Task: estimate the MACE-MPA-0 (machine-learned potential) result for the Sr-Mg-Ag-Au compound SrMgAg₂Au₃ (space group C2, monoclinic) (remark: without LO-TO splitting).
Answer: ω_max(Γ) 248 cm^-1

Q: What does DFT-PBEsol give for the Sc-Hf-Zr compound ScHfZr₃ (space group Cm, monoclinic) ((001) biaxial strain, ε = +2.4%) (remark: without LO-TO splitting)?
A: The ω_max(Γ) is 188 cm^-1.

Q: What does PET-OMat-S (machine-learned potential) give for potassium barium cadmium selenide (K₂BaCd₂Se₄) (space group C2/m, monoclinic) (remark: without LO-TO splitting)?
A: The ω_max(Γ) is 190 cm^-1.

Q: What does DFT (r2SCAN) give for In₃PAs₂ (space group Imm2, orthorhombic) (remark: without LO-TO splitting)?
A: The ω_max(Γ) is 310 cm^-1.

Task: estimate the r2SCAN+rVV10 result for Sn₂TiS₃Se₃ (space group P3m1, trigonal) (under an applied pressure of 1 GPa) (remark: without LO-TO splitting).
Answer: ω_max(Γ) 350 cm^-1

Q: What does PET-OMat-S (machine-learned potential) give for Ti₂AlSiGe (space group Imm2, orthorhombic) (remark: without LO-TO splitting)?
A: The ω_max(Γ) is 432 cm^-1.

Task: estimate the EAM (force field) result for the Fe-Co-Pd compound FeCo₃Pd₃ (space group Cm, monoclinic) (remark: without LO-TO splitting).
Answer: ω_max(Γ) 271 cm^-1

Q: What does PET-OMat-S (machine-learned potential) give for B₂PAs (space group Pmc2₁, orthorhombic) (under biaxial strain of +2.4% in the (001) plane, other dimensions fixed) (remark: without LO-TO splitting)?
A: The ω_max(Γ) is 723 cm^-1.

Task: estimate the r2SCAN0 result for alpha′H-C2S (space group Pnma, orthorhombic) (remark: without LO-TO splitting).
Answer: ω_max(Γ) 1022 cm^-1

Task: estimate the DFT-PBEsol result for the Mo-Ni compound Mo₇Ni₃ (space group C2/m, monoclinic) (remark: without LO-TO splitting).
Answer: ω_max(Γ) 260 cm^-1

Q: What does hybrid DFT (HSE06) give for the Ni-Sn compound NiSn (space group P6₃/mmc, hexagonal) (uniaxial strain ε = +0.75% along [0001]) (remark: without LO-TO splitting)?
A: The ω_max(Γ) is 257 cm^-1.

Task: estimate the DFT (r2SCAN) result for β-NaFeO2-type cadmium germanium nitride (remark: without LO-TO splitting).
Answer: ω_max(Γ) 806 cm^-1

Q: What does r2SCAN+U give for La₂NiO₃F₂ (space group Cccm, orthorhombic) (remark: has imaginary modes; without LO-TO splitting)?
A: The ω_max(Γ) is 583 cm^-1.

Q: What does PET-MAD-S 1.6 (machine-learned potential) give for Pb₃Ge₂Se₂Te₃ (space group Imm2, orthorhombic) (remark: without LO-TO splitting)?
A: The ω_max(Γ) is 160 cm^-1.

Q: What does SevenNet-0+D3(BJ) (machine-learned potential) give for ordered Cd₀.₅Hg₀.₅S (space group I4̄2d, tetragonal) ((100) biaxial strain, ε = +1.5%) (remark: without LO-TO splitting)?
A: The ω_max(Γ) is 278 cm^-1.

Task: estimate the PET-MAD-S 1.6 (machine-learned potential) result for cesium strontium tin selenide (Cs₂SrSn₂Se₄) (space group C2/m, monoclinic) (remark: without LO-TO splitting).
Answer: ω_max(Γ) 195 cm^-1

Q: What does DFT (r2SCAN) give for InAlPAs (space group Pmm2) (remark: without LO-TO splitting)?
A: The ω_max(Γ) is 400 cm^-1.

Q: What does PET-OMAD-S (machine-learned potential) give for CdHg3Te4 (space group I-42m) (remark: without LO-TO splitting)?
A: The ω_max(Γ) is 148 cm^-1.

Measurements on WSi2 (I4/mmm) find a highest zone-centre phonon of 450 cm⁻¹ (film, Raman scattering).
Task: estimate the DFT-PBEsol result for WSi₂ (tungsten disilicide) (space group Fddd, orthorhombic) (remark: without LO-TO splitting).
Answer: ω_max(Γ) 406 cm^-1

Q: What does DFT (r2SCAN) give for TiGeO₄ (space group Pmn2₁, orthorhombic) (remark: without LO-TO splitting)?
A: The ω_max(Γ) is 836 cm^-1.

Q: What does r2SCAN+rVV10 give for Ba4Bi2O (space group I4mm) (remark: without LO-TO splitting)?
A: The ω_max(Γ) is 217 cm^-1.

Q: What does DFT-PBEsol give for CaGe₂O₅ (space group P1̄, triclinic) (under biaxial strain of +2% in the (100) plane, other dimensions fixed) (remark: without LO-TO splitting)?
A: The ω_max(Γ) is 797 cm^-1.

Task: estimate the DFT (r2SCAN) result for thallium vanadium sulfide (TlV₅S₈) (space group Cm, monoclinic) (remark: without LO-TO splitting).
Answer: ω_max(Γ) 401 cm^-1

Q: What does r2SCANh give for radium titanium oxide (RaTi₂O₅) (space group Pnma, orthorhombic) (remark: without LO-TO splitting)?
A: The ω_max(Γ) is 920 cm^-1.

Q: What does r2SCAN+rVV10 give for NdSe₂ (neodymium diselenide) (space group P2₁/c, monoclinic) (remark: without LO-TO splitting)?
A: The ω_max(Γ) is 209 cm^-1.

Q: What does r2SCAN+U give for barium manganese vanadium oxide (BaMn₂V₂O₈) (space group R3̄, rhombohedral) (remark: without LO-TO splitting)?
A: The ω_max(Γ) is 948 cm^-1.

Q: What does DFT (r2SCAN) give for Sn₃S₂BrCl (space group Cm, monoclinic) (at the lattice parameters of Pb₃S₂BrCl) (remark: without LO-TO splitting)?
A: The ω_max(Γ) is 263 cm^-1.

Q: What does DFT-PBEsol give for Cd3TiRh4 (space group P4/mmm) (remark: without LO-TO splitting)?
A: The ω_max(Γ) is 241 cm^-1.

Task: estimate the rVV10 result for C5H12Cl2N4OZn (space group P-1) (at 1.5 GPa) (remark: without LO-TO splitting).
Answer: ω_max(Γ) 3436 cm^-1

Task: estimate the DFT (r2SCAN) result for lead lanthanum tin oxide (PbLa₂SnO₆) (space group R3, rhombohedral) (remark: without LO-TO splitting).
Answer: ω_max(Γ) 577 cm^-1

Task: estimate the rev-vdW-DF2 result for ZnAs₂F₁₂ (space group P1̄, triclinic) (remark: without LO-TO splitting).
Answer: ω_max(Γ) 726 cm^-1

Task: estimate the MACE-MPA-0 (machine-learned potential) result for CdSiSbAs (space group I2₁2₁2₁, orthorhombic) (remark: without LO-TO splitting).
Answer: ω_max(Γ) 295 cm^-1